Reported measurements

- Pd5HgSe (P4/mmm, 7 atoms per cell, powder XRD): cell volume V (experimental) 113.4 Å³
- LiRhO2 (R-3m, hexagonal axes, 12 atoms per cell, powder): cell volume V (experimental) 112 Å³
- LaSb (NaCl type (B1), Fm-3m, Z = 4): cell volume V (experimental) 272.1 Å³
- HfPtSi (Pnma, Z = 4, powder XRD): cell volume V (experimental) 190.9 Å³